* Ru2RhPt [I4/mmm]: r²SCAN minimum optical phonon frequency ω_min at the Γ point (imaginary modes negative) 152.3 cm^-1
* hcp Ag [P63/mmc], +3% uniaxial strain along [1-100]: EAM (force field) minimum optical phonon frequency ω_min at the Γ point (imaginary modes negative) 75.68 cm^-1
* NiAs-type scandium monotelluride, [0001] axis strained by +2.4%, remaining dimensions unchanged: GGA-PBEsol minimum optical phonon frequency ω_min at the Γ point (imaginary modes negative) 113.7 cm^-1, phonon-limited in-plane resistivity ρ_ab at room temperature 60.38 μΩ·cm, c-axis electron-phonon resistivity at room temperature 41.95 μΩ·cm, λ_ep 0.404, electron MFP at room temperature 3.617 nm
* trigonal GaBP₂ [P3m1]: GGA-PBEsol minimum optical phonon frequency ω_min at the Γ point (imaginary modes negative) 114.3 cm^-1
* trigonal LuYO₃ [P3m1], fixed LaYO₃ cell: GGA-PBEsol minimum optical phonon frequency ω_min at the Γ point (imaginary modes negative) 87.66 cm^-1
* cubic LiLu₄ScS₈ [F4̄3m]: PET-OMat-S (machine-learned potential) minimum optical phonon frequency ω_min at the Γ point (imaginary modes negative) 48.18 cm^-1
* YInN2 [P-4m2]: LDA minimum optical phonon frequency ω_min at the Γ point (imaginary modes negative) 132.6 cm^-1
* rock-salt HfC [Fm-3m], +4.5% shear strain between [001] and [110]: GGA-PBEsol minimum optical phonon frequency ω_min at the Γ point (imaginary modes negative) 432.9 cm^-1, λ_ep 0.177, electron MFP at room temperature 23.76 nm
* cubic LiInSi [F4̄3m]: GGA-PBEsol minimum optical phonon frequency ω_min at the Γ point (imaginary modes negative) 250.1 cm^-1
* tetragonal TiRuAgGa [I4̄m2]: GGA-PBEsol minimum optical phonon frequency ω_min at the Γ point (imaginary modes negative) 103.7 cm^-1
* L12 AuCu₃, [001] axis strained by +3%, remaining dimensions unchanged: AM05 minimum optical phonon frequency ω_min at the Γ point (imaginary modes negative) 121.3 cm^-1
* L12 NbIr₃, fixed HfIr₃ cell: revPBE minimum optical phonon frequency ω_min at the Γ point (imaginary modes negative) 121.0 cm^-1
* SnSi4C3Ge2 [I-4m2]: PET-OMat-S (machine-learned potential) minimum optical phonon frequency ω_min at the Γ point (imaginary modes negative) 90.03 cm^-1
* tetragonal NiCuAl₂ [P4/mmm]: r²SCAN minimum optical phonon frequency ω_min at the Γ point (imaginary modes negative) 156.9 cm^-1, phonon-limited in-plane resistivity ρ_ab at room temperature 5.473 μΩ·cm, c-axis electron-phonon resistivity at room temperature 6.062 μΩ·cm, λ_ep 0.225, electron MFP at room temperature 23.52 nm
* orthorhombic WTaCSi [Pmm2]: PET-OMat-S (machine-learned potential) minimum optical phonon frequency ω_min at the Γ point (imaginary modes negative) 107.3 cm^-1
* YNiSb [F-43m], +1.2% biaxial strain in the (001) plane: GGA-PBEsol minimum optical phonon frequency ω_min at the Γ point (imaginary modes negative) 163.9 cm^-1, Tr(κ_L)/3 at room temperature 8.419 W m-1 K-1, lattice thermal conductivity perpendicular to the c axis at room temperature 8.130 W m-1 K-1, κ_L,c(300 K) 8.999 W m-1 K-1, isotropic average of the lattice thermal conductivity tensor at room temperature in the absence of isotopic disorder 8.623 W m-1 K-1 [measured: unstrained YNiSb (F-43m): thermal conductivity 2.3 W/(m K) (300 K, lattice part)]
* trigonal LiSbTe₂ [P3̄m1]: GGA-PBEsol minimum optical phonon frequency ω_min at the Γ point (imaginary modes negative) 73.50 cm^-1
* trigonal BV₂ [P3̄m1]: PET-OMAD-S (machine-learned potential) minimum optical phonon frequency ω_min at the Γ point (imaginary modes negative) 254.9 cm^-1
* YAg2B2C [I4/mmm]: GGA-PBEsol minimum optical phonon frequency ω_min at the Γ point (imaginary modes negative) 65.97 cm^-1, phonon-limited in-plane resistivity ρ_ab at room temperature 17.69 μΩ·cm, c-axis electron-phonon resistivity at room temperature 20.86 μΩ·cm, λ_ep 0.424, electron MFP at room temperature 8.447 nm
* tetragonal InBN₂ [P4̄m2]: LDA minimum optical phonon frequency ω_min at the Γ point (imaginary modes negative) 248.9 cm^-1
* trigonal TaNbN [P3m1]: GGA-PBEsol minimum optical phonon frequency ω_min at the Γ point (imaginary modes negative) 137.1 cm^-1, phonon-limited in-plane resistivity ρ_ab at room temperature 15.36 μΩ·cm, c-axis electron-phonon resistivity at room temperature 11.89 μΩ·cm, λ_ep 0.457, electron MFP at room temperature 7.566 nm
* tetragonal TiCu₂Al [P4mm]: GGA-PBEsol minimum optical phonon frequency ω_min at the Γ point (imaginary modes negative) 181.5 cm^-1, phonon-limited in-plane resistivity ρ_ab at room temperature 24.05 μΩ·cm, c-axis electron-phonon resistivity at room temperature 22.62 μΩ·cm, λ_ep 0.428, electron MFP at room temperature 5.670 nm
* tetragonal TaRuCo₂ [P4/mmm]: r²SCAN minimum optical phonon frequency ω_min at the Γ point (imaginary modes negative) 143.9 cm^-1
* tetragonal Ga₂AlAs₃ [I4̄m2], uniaxial strain ε = +1.5% along [100]: GGA-PBEsol minimum optical phonon frequency ω_min at the Γ point (imaginary modes negative) 71.11 cm^-1, Tr(κ_L)/3 at room temperature 28.20 W m-1 K-1, lattice thermal conductivity perpendicular to the c axis at room temperature 31.69 W m-1 K-1, isotropic average of the lattice thermal conductivity tensor at room temperature in the absence of isotopic disorder 28.58 W m-1 K-1
* trigonal ScGaAlN₃ [P3m1]: GGA-PBEsol minimum optical phonon frequency ω_min at the Γ point (imaginary modes negative) 135.2 cm^-1, average high-frequency dielectric constant 7.967, static refractive index n(0) averaged over directions 2.822, n_e − n_o -0.056
* cubic Mo₃Ti [Pm3̄n]: GGA-PBEsol minimum optical phonon frequency ω_min at the Γ point (imaginary modes negative) 121.9 cm^-1, λ_ep 0.494, electron MFP at room temperature 3.310 nm
* tetragonal Ga₂InAs₂Sb [I4̄m2]: MACE-MPA-0 (machine-learned potential) minimum optical phonon frequency ω_min at the Γ point (imaginary modes negative) 57.86 cm^-1
* Mo2AsB [P-6m2]: PET-OMAD-S (machine-learned potential) minimum optical phonon frequency ω_min at the Γ point (imaginary modes negative) 202.5 cm^-1
* tetragonal HfTaNb₂N₄ [P4mm]: PET-OMat-S (machine-learned potential) minimum optical phonon frequency ω_min at the Γ point (imaginary modes negative) 65.23 cm^-1
* tetragonal ordered Cd₀.₅Zn₀.₅S [P4̄m2], (001) in-plane biaxial strain of +2.4%: PBE+D3(BJ) minimum optical phonon frequency ω_min at the Γ point (imaginary modes negative) 68.26 cm^-1
* tetragonal lithium indate, (001) in-plane biaxial strain of +1%: GGA-PBEsol minimum optical phonon frequency ω_min at the Γ point (imaginary modes negative) 137.4 cm^-1
* rhombohedral NbTaVC₂ [R3m]: GGA-PBEsol minimum optical phonon frequency ω_min at the Γ point (imaginary modes negative) 121.0 cm^-1, phonon-limited in-plane resistivity ρ_ab at room temperature 17.65 μΩ·cm, c-axis electron-phonon resistivity at room temperature 13.74 μΩ·cm, λ_ep 0.370, electron MFP at room temperature 8.234 nm